At the r2SCAN level, IrTiSi in P-62m, no. 189 shows an unscreened intraband plasma energy of 2.34 eV, a lowest of the three principal unscreened plasma energies of 1.88 eV, an energy of the lowest plasmon mode of 9.02 eV, an opaque-surface solar absorptance α_sol of 47 %, a daylight transmission at 10 nm thickness of 22 % and a bandwidth of hyperbolic dispersion of 0.00 eV.
According to r2SCAN, α-Pb3V2O8 in C2 has a Fröhlich coupling constant α for electrons of 5.51, a hole Fröhlich parameter αh of 4.12, an Eb (hole polaron) of 162 meV, a polaron-renormalised hole mass of 3.8 m_e and an average LO phonon energy of 37 meV.
At the r2SCAN+rVV10 level, PuK₄O₄ in P-1, no. 2 shows an average net Bader charge per K atom of 0.73 e, an average net Bader charge per Pu atom of 2.46 e and an average net Bader charge per O atom of -1.24 e.
According to PBEsol, Ga₄BP₄Sb in R3m, no. 160 has a DOS within ~0.2 eV of EF of 0.122 states/eV per atom.
At the r2SCAN+rVV10 level, CdGe2Br6 in C2/m shows a linear pressure coefficient of Eg of -78.4 meV/GPa, a computed volumetric deformation potential of the energy gap of 1.45 eV, a computed volume deformation potential of the minimum direct band gap of 2.28 eV and a bulk modulus of 18.6 GPa.
At the HSE06 + SOC level, the interface of InₓAl₁₋ₓP (x = 0.25) with Hg₀.₁₂₅Zn₀.₅Cd₀.₃₇₅S, strained to Ge (110) shows a hole barrier from In₀.₂₅Al₀.₇₅P into Hg₀.₁₂₅Zn₀.₅Cd₀.₃₇₅S of 0.699 eV, a computed Eg(In₀.₂₅Al₀.₇₅P) of 2.155 eV and a computed Eg(Hg₀.₁₂₅Zn₀.₅Cd₀.₃₇₅S) of 2.257 eV.
Experimentally, PbSe0.5Te0.5 (alloy, Fm-3m) has a band gap of 0.3 eV (300 K, optical gap). At the HSE06 level, Pb2SeTe in Fd-3m shows a computed E_gap of 1.00 eV.
According to HSE06, Au₂GeS₃ in Cmc2₁, no. 36 has a computed E_gap of 1.65 eV.
At the r2SCAN level, ZnLi₂F₄ in C2/m, no. 12 shows a V/N of 11.3 Å3/atom.
According to PBEsol, Sc2IrSn in P4/mmm has an elastic stiffness constant C33 of 133.1 GPa, an elastic stiffness constant C44 of 37.77 GPa, a Drude plasma energy ħω_p averaged over directions of 3.903 eV, a Drude ħω_p (ab-plane component) of 3.521 eV, an ωp ∥ c of 4.572 eV and a ρ × λ (directional average) of 16.05 10⁻¹⁶ Ω m².
At the r2SCAN level, Mg3WO6 in P21/c shows an electron effective mass at 11° from the a axis of 1.4 m_e, a me* at 11° from the ab-plane normal of 1.6 m_e and an electron effective mass along b of 2.5 m_e.
At the PBEsol level, FeNbAs in P-62m, no. 189 (remark: not the ground state; without LO-TO splitting) shows a highest-frequency Γ mode without LO–TO splitting of 302 cm⁻¹.
In experiments on Co2As2O7 (P-1) at ambient pressure, the volume is 11.81 Å³/atom (295 K, diffraction). According to SevenNet-0 (machine-learned potential), beta-Co₂As₂O₇ in C2/m, no. 12 (at 10 GPa) has a V/N of 11.2 Å3/atom.
Measurements on (NH4)2Mg3(HPO4)4·8H2O (P-1) find a density of 2.03 g/cm³ (hannayite, measured specific gravity). At the r2SCAN+rVV10 level, (NH4)2Mg3(HPO4)4·8H2O in P-1 shows a ΔE_hull of 0.0 meV/atom, an energy of cohesion of 4.24 eV per atom and a mass density of 2.09 g/cc.
According to r2SCAN+rVV10, AlFrS₂ in C2/c, no. 15 has an average net Bader charge per Fr atom of 0.85 e, an average net Bader charge per Al atom of 2.35 e and an average net Bader charge per S atom of -1.60 e.
According to r2SCAN, YSe₂ in P4/nmm, no. 129 has an unscreened intraband plasma energy of 5.41 eV, a lowest of the three principal unscreened plasma energies of 0.22 eV, an energy of the lowest plasmon mode of 17.90 eV, an opaque-surface solar absorptance α_sol of 48 % and a bandwidth of hyperbolic dispersion of 1.72 eV.
According to r2SCAN, RhRuBaGe₂ in I-4m2, no. 119 has an avg. Im ε_inter for λ from 800 to 2500 nm of 15.
According to r2SCAN+rVV10, EuKPSe₄ in P2₁/m, no. 11 has an elastic stiffness constant C44 of 11.8 GPa, an elastic stiffness constant C55 of 13.2 GPa, an elastic stiffness constant C66 of 3.3 GPa, an elastic stiffness constant C15 of -10.0 GPa, an elastic stiffness constant C25 of 0.8 GPa and an elastic stiffness constant C35 of 2.6 GPa.
At the r2SCAN level, ZnPt₄Sr₂Sb₃ in P-4m2, no. 115 shows a V/N of 22.4 Å3/atom.
At the r2SCAN+rVV10 level, bismuth(0001) (R-3m) on an indium monoselenide (0001) (R3m) substrate shows a minimum atom–atom distance between film and substrate of 3.52 Å and an interfacial dipole shift of -0.181 eV.
At the r2SCAN+rVV10 with HSE06 band edges level, fluorine substituting for oxygen in C₁₆H₁₂N₂O₈ in P-1, no. 2 (site 2i at 0.31 0.17 0.72) shows a charge-state transition level (+/0) referenced to the VBM of 0.85 eV, a charge-state transition level (+/0) under the CBM of 2.40 eV, a charge-state transition level (0/-) referenced to the VBM of 2.83 eV and a charge-state transition level (0/-) under the CBM of 0.41 eV.
At the r2SCAN level, perovskite GaGdO₃ shows a r.m.s. amplitude of vibration of oxygen parallel to the a axis at 298 K of 0.074 Å, an O rms displacement from equilibrium along b, ⟨u_b²⟩^(1/2), at 298 K of 0.074 Å and a root mean square atomic displacement (O, ∥ c, 298 K) of 0.073 Å.
According to r2SCAN, MoErO₄F in P2₁/c, no. 14 (remark: 4f levels left out) has a ΔE_hull of 0.0 meV/atom and a mass density of 6.04 g/cc.
At the r2SCAN+rVV10 level, YAgSnCl6 in P-31c shows a Cl-site Vzz of 6.83 ×10²¹ V/m², an EFG asymmetry (Cl) of 0.94, a magnitude of the Cl quadrupole coupling constant of 13.5 MHz and a highest ν_NQR(Cl) of 7.66 MHz.